Computed values

Crystal & Space group & System & lab value & Theory & Remark & Result \\
\hline
a-Co27Fe44Nb12Ta17 & - & - & - & r²SCAN & a learned potential made the glass & vibrational entropy at 300 K 3.90 k_B per atom; zero-point energy 33.0 meV/atom \\
VOF3 & P21/c & - & - & r2SCAN+rVV10 & - & vibrational entropy (50 K) 7.0 J/(mol K); vibrational entropy (100 K) 26.5 J/(mol K); vibrational entropy (200 K) 67.5 J/(mol K); vibrational entropy (298 K) 101.5 J/(mol K); vibrational entropy (600 K) 175.0 J/(mol K); vibrational entropy (1000 K) 235.0 J/(mol K) \\
CsK4Ag3F12 & Im-3 & - & - & r²SCAN & - & energy above hull 48 meV/atom; cohesive energy 3.32 eV/atom; states at Fermi level 0.75 per eV per atom; unenhanced Sommerfeld coefficient 35.4 mJ/(mol K²); density 3.67 g/cm³ \\
Al7Ag5Ba & Imm2 & - & - & r²SCAN & - & energy above hull 28 meV/atom; cohesive energy 3.32 eV/atom; states at Fermi level 0.24 per eV per atom; unenhanced Sommerfeld coefficient 7.5 mJ/(mol K²); density 5.92 g/cm³ \\
AlMnEu3S7 & P6_3 & - & - & r²SCAN & - & energy above hull 12 meV/atom; cohesive energy 4.58 eV/atom; states at Fermi level 1.00 per eV per atom; unenhanced Sommerfeld coefficient 28.3 mJ/(mol K²); density 4.68 g/cm³ \\
NiMo5Ta6 & Immm & - & - & r²SCAN & - & energy above hull 35 meV/atom; cohesive energy 6.89 eV/atom; states at Fermi level 0.54 per eV per atom; unenhanced Sommerfeld coefficient 15.4 mJ/(mol K²); density 13.79 g/cm³; formation energy with spin-orbit coupling -0.184 eV/atom \\
Re2Ra3O9 & R-3m & - & - & r²SCAN & - & energy above hull 0.0 meV/atom; cohesive energy 5.64 eV/atom; states at Fermi level 0.22 per eV per atom; unenhanced Sommerfeld coefficient 7.4 mJ/(mol K²); density 9.55 g/cm³; formation energy with spin-orbit coupling -2.418 eV/atom \\
Ga2PdAgTi2 & P-6m2 & external pressure of 12 GPa & - & PBEsol+DMFT & - & electronic heat capacity coefficient γ 12.036 mJ/(mol K²) \\
GaMgRb2Sb2 & Ibam & - & - & r2SCAN+rVV10 & - & energy above hull 58 meV/atom; cohesive energy 2.55 eV/atom; states at Fermi level 0.12 per eV per atom; unenhanced Sommerfeld coefficient 1.74 mJ/(mol K²); density 4.23 g/cm³; formation energy with spin-orbit coupling -0.535 eV/atom \\
FeCo6Pt & C2/m & - & - & r²SCAN & - & energy above hull 91 meV/atom; cohesive energy 4.86 eV/atom; states at Fermi level 0.81 per eV per atom; unenhanced Sommerfeld coefficient 15.20 mJ/(mol K²); density 10.79 g/cm³; formation energy with spin-orbit coupling -0.021 eV/atom \\
Ba2ScSbO6 & Fm-3m & - & - & r²SCAN & - & isochoric heat capacity (50 K) 35 J/(mol K); isochoric heat capacity (100 K) 93 J/(mol K); isochoric heat capacity (200 K) 167 J/(mol K); isochoric heat capacity (298 K) 202 J/(mol K); isochoric heat capacity (600 K) 235 J/(mol K); isochoric heat capacity (1000 K) 244 J/(mol K) \\
Nb2MoO6 & P-31m & P-31m order with 33% unlike pairs & - & PBEsol+DMFT & - & electronic heat capacity coefficient γ 8.028 mJ/(mol K²) \\
V5Te8 & P-3m1 & - & - & r2SCAN+rVV10 & - & energy above hull 57 meV/atom; cohesive energy 3.95 eV/atom; states at Fermi level 0.68 per eV per atom; unenhanced Sommerfeld coefficient 20.8 mJ/(mol K²); density 6.48 g/cm³; formation energy with spin-orbit coupling -0.513 eV/atom \\
BaSrAs2 & P-62m & - & - & r2SCAN+rVV10 & - & isochoric heat capacity (50 K) 47.2 J/(mol K); isochoric heat capacity (100 K) 79.2 J/(mol K); isochoric heat capacity (200 K) 93.6 J/(mol K); isochoric heat capacity (298 K) 96.8 J/(mol K); isochoric heat capacity (600 K) 99.2 J/(mol K); isochoric heat capacity (1000 K) 99.6 J/(mol K) \\
MoZrSi6 & P4/mmm & lattice fixed to that of ZrMoAl6 & - & PBEsol+DMFT & - & electronic heat capacity coefficient γ 18.816 mJ/(mol K²) \\
Ga3Co2Fe3 & R3m & - & - & r²SCAN & - & energy above hull 120 meV/atom; cohesive energy 4.06 eV/atom; states at Fermi level 0.52 per eV per atom; unenhanced Sommerfeld coefficient 9.84 mJ/(mol K²); density 8.48 g/cm³ \\
ordered CsNi2Se1.5S0.5 & Amm2 & - & - & PBEsol+DMFT & - & electronic heat capacity coefficient γ 23.955 mJ/(mol K²) \\
Ni12Ga3Al & P4/mmm & - & - & r²SCAN & - & energy above hull 0.0 meV/atom; cohesive energy 4.56 eV/atom; states at Fermi level 0.52 per eV per atom; unenhanced Sommerfeld coefficient 19.5 mJ/(mol K²); density 8.83 g/cm³ \\
Zr3Ba8Sb4O24 & I4/mmm & - & - & r²SCAN & - & vibrational entropy (50 K) 70 J/(mol K); vibrational entropy (100 K) 257 J/(mol K); vibrational entropy (200 K) 624 J/(mol K); vibrational entropy (298 K) 913 J/(mol K); vibrational entropy (600 K) 1517 J/(mol K); vibrational entropy (1000 K) 1997 J/(mol K) \\
marcasite-type ruthenium ditelluride (RuTe2) & - & - & RuTe2 (Pa-3): standard entropy 94.95 J/(mol K) (powder, 298.15 K, adiabatic calorimetry) & r²SCAN & - & vibrational entropy (50 K) 7.5 J/(mol K); vibrational entropy (100 K) 30.6 J/(mol K); vibrational entropy (200 K) 71.1 J/(mol K); vibrational entropy (298 K) 98.4 J/(mol K); vibrational entropy (600 K) 149.4 J/(mol K); vibrational entropy (1000 K) 187.2 J/(mol K) \\
GaAuCu4 & Pmmn & - & - & r²SCAN & - & energy above hull 14 meV/atom; cohesive energy 3.72 eV/atom; states at Fermi level 0.29 per eV per atom; unenhanced Sommerfeld coefficient 4.08 mJ/(mol K²); density 11.07 g/cm³; formation energy with spin-orbit coupling -0.083 eV/atom \\
CrBF5 & C2/c & - & - & r2SCAN+U & - & vibrational entropy (50 K) 25.9 J/(mol K); vibrational entropy (100 K) 62.3 J/(mol K); vibrational entropy (200 K) 121.1 J/(mol K); vibrational entropy (298 K) 166.6 J/(mol K); vibrational entropy (600 K) 266.7 J/(mol K); vibrational entropy (1000 K) 349.3 J/(mol K) \\
In2La5Si2 & Cmce & - & - & r²SCAN & - & energy above hull 56 meV/atom; cohesive energy 4.39 eV/atom; states at Fermi level 0.89 per eV per atom; unenhanced Sommerfeld coefficient 18.99 mJ/(mol K²); density 5.94 g/cm³ \\
orthorhombic indium vanadate (InVO4) & - & - & - & r²SCAN & - & vibrational entropy (50 K) 7.8 J/(mol K); vibrational entropy (100 K) 28.8 J/(mol K); vibrational entropy (200 K) 75.6 J/(mol K); vibrational entropy (298 K) 115.2 J/(mol K); vibrational entropy (600 K) 202.2 J/(mol K); vibrational entropy (1000 K) 274.2 J/(mol K) \\